Simulation summary

[DD-RSH-CAM] BaAl2Sb2O7 in R32, Al on Sb's site (remark: further charges may be stable): charge-state transition level (2-/0) referenced to the VBM = 5.54 eV, charge-state transition level (2-/0) under the CBM = 0.25 eV
[vdW-DF-C09] 8H-ZnS in P63mc, +1.6% biaxial strain in the (11-20) plane: V/N = 20.1 Å3/atom; vs experimental value: unstrained ZnS (8-layer polytype, P63mc): volume 19.71 Å³/atom (diffraction)
[r2SCAN] tetragonal Pa2N2Po in I4/mmm: CIELAB lightness L* = 65, CIE 1976 a* coordinate = -1, CIELAB b* = -3, CIELAB chroma C* = 3
[r2SCAN] orthorhombic Ca2Cu2O5 in Pna21: hydrostatic pressure coefficient of the energy gap = 12.0 meV/GPa, calculated hydrostatic deformation potential of the gap (dE_g/dlnV) = -0.78 eV, calculated logarithmic volume derivative of the minimum direct bandgap = -0.69 eV, bulk modulus (K) = 64.6 GPa